Calculated properties

cadmium metaphosphate (CdP₂O₆) (P3̄1m); r2SCAN; E_f -2.00 eV per atom
Zn₃HgS₂Se₂ (R3m); r2SCAN; E_f -0.71 eV per atom
AuLi (Pmma); RPA@r2SCAN (remark: doubtful: it includes the strain energy of another functional's geometry); E_f -0.47 eV per atom
K2GeSe3 (P-1); r2SCAN+rVV10; E_f -1.01 eV per atom
Li4Lu2O5 (Cmmm); r2SCAN; E_f -2.80 eV per atom
calcium difluoride (CaF₂) (P4₂/mnm); PBEsol; E_f -3.89 eV per atom; vs expt.: CaF2 (Fm-3m): formation enthalpy = -290.3 kcal/mol
Ba₂Au₄CuGe₃ (P4̄m2); LDA (remark: doubtful: it includes the strain energy of another functional's geometry); E_f -0.49 eV per atom
KZn₄P₃ (R3̄m); PBEsol; E_f -0.29 eV per atom
Cu3Au-type PtCu₃; r2SCAN-L (remark: doubtful: it includes the strain energy of another functional's geometry); E_f -0.13 eV per atom; vs expt.: formation enthalpy = -43.2 kJ/mol
SrLaAu3 (Cmcm); r2SCAN; E_f -0.85 eV per atom
PtZn₅ (P6̄2m); r2SCAN; E_f -0.29 eV per atom
YbHfIr2 (P4/mmm); r2SCAN; E_f -0.92 eV per atom
PbAs₂O₆ (P3̄1m); HSEsol; E_f -1.38 eV per atom
Ta0.75Ti0.25B2 (P6/mmm), random alloy; r2SCAN; E_f -0.81 eV per atom
Pt₂CuGe (Cmmm); HSE06 (remark: doubtful: it includes the strain energy of another functional's geometry); E_f -0.33 eV per atom
Sc₁₇TaMo₂TcO₃₆ (P1); r2SCAN; E_f -3.45 eV per atom
RaRhCuH₆ (C2/m); r2SCAN; E_f -0.37 eV per atom
BaAg₂SiTe₂S₂ (C2); r2SCAN+rVV10; E_f -0.81 eV per atom
stannite-type Cu₂HgSiTe₄; PBEsol; E_f -0.08 eV per atom
C₈H₁₂ClNO₂ (Cc); r2SCAN+rVV10; E_f -0.35 eV per atom
Cu₂AuSn (P4/mmm); r2SCAN; E_f 0.04 eV per atom
Y₅Co₂Ga (I4/mcm); r2SCAN; E_f -0.23 eV per atom
YAu₄Zn₃ (R3̄m); r2SCAN; E_f -0.46 eV per atom
Fe5Rh4Pd (P4/mmm); r2SCAN; E_f -0.19 eV per atom
V4Se7S (P3m1); rVV10; E_f -0.68 eV per atom
rubidium tellurite (Rb₂TeO₃) (C2/m); r2SCAN; E_f -1.60 eV per atom
Sr₁₀As₂Se₇ (C2/m); r2SCAN; E_f -2.08 eV per atom
LaY₂As₃ (Immm); r2SCAN+rVV10; E_f -1.81 eV per atom
CrVO3 (R-3); r2SCAN+U; E_f -2.44 eV per atom
PuV₄N₄ (I4/m); r2SCAN; E_f -1.30 eV per atom
Cd₅TeS₄ (R3m); r2SCAN+rVV10; E_f -0.70 eV per atom
cubic rubidium hexaiodotellurate(IV); HSE06; E_f -0.83 eV per atom